Simulation summary

According to r2SCAN+D3(BJ), a nanosheet of ordered In0.5Ga0.5Te (P63mc, no. 186) (2-layer slab) has a cleavage energy of 0.2 J/m².

According to vdW-DF, Hf2TaS3Te3 (Cm) has a density of states within about 0.2 eV of the Fermi level of 0.481 states/eV per atom.

According to hybrid DFT (HSE06), Cs2AgEuCl6 (Fm-3m) has a theoretical band gap of 1.1 eV.

According to DFT (r2SCAN), Li4MoO5 (I4) has an energy of formation of -2.3 eV per atom.

At the HSE06@PBE level, ordered In0.5Ga0.5P (P3m1, no. 156) (+2.4% [0001] uniaxial strain) shows a theoretical smallest direct gap of 1.306 eV. Experiment gives unstrained In0.5Ga0.5P (alloy, F-43m) a band gap of 1.9 eV (295 K).

At the PET-OMat-S (machine-learned potential) level, the Ir-Pt-Ni-Al compound IrPtNiAl3 (P4mm, no. 99) shows a lowest optical phonon at the zone centre (negative if imaginary) of 63.69 cm⁻¹.

According to DFT (r2SCAN), Be4IBrF6 (C2, no. 5) has a mass of the electrons' large polaron of 0.707 mₑ, a Fröhlich coupling α of the electrons of 1.88, a binding of the electrons' large polaron of 149.0 meV, a Fröhlich coupling α of the holes of 5.57, a mean energy of the longitudinal polar phonons of 77 meV and an electronic permittivity behind the polarons of 2.27.

At the DFT (r2SCAN) level, rubidium copper sulfide (RbCu4S3) (P4/mmm, no. 123) shows a volume of 18 Å³ per atom.

According to DFT (PBEsol), the Sr-Tl-In compound SrTl2In2 (I4/mmm, no. 139) has an energy of formation of -0.2 eV per atom.

According to r2SCAN+rVV10, from the optical spectrum, mercury tantalum sulfide (HgTaS2) (P63/mmc, no. 194) has a plasma energy of the free electrons of 3.18 eV.

At the DFT (PBEsol) level, the (100) surface of FeB-type TiSi (Pnma) (6.5 Å film) shows a mean distance to the nearest neighbour of 2.431 Å, a distance between the film's outermost nuclei of 4.814 Å and a shortest distance between two atoms of 2.368 Å.

At the HSEsol level, MgCd2WO6 (I4/m) shows a volume of 11 Å³ per atom.

According to HSE06@PBE, antifluorite beryllium carbide ((001)-plane biaxial strain: -0.8%) has a theoretical band gap of 1.9 eV.

At the DFT (r2SCAN) level, IrZn3 (P63/mmc) shows a density of 11.84 g/cm³, a cohesive energy of 3.12 eV/atom and a states at Fermi level of 0.34 per eV per atom.

According to RPBE, AlBAs2 (P3m1) has a theoretical smallest direct gap of 0.224 eV.

According to r2SCAN+U, chromium protactinium fluoride (CrPaF7) (Imma, no. 74) (remark: the magnetic order is undecided) has a largest atomic moment of 2.60 μB, a magnetisation of 0.00 T, a size of the spin polarisation at Fermi level of 0.0 % and a lead of parallel spins over the best other order of 0.0 meV per magnetic atom.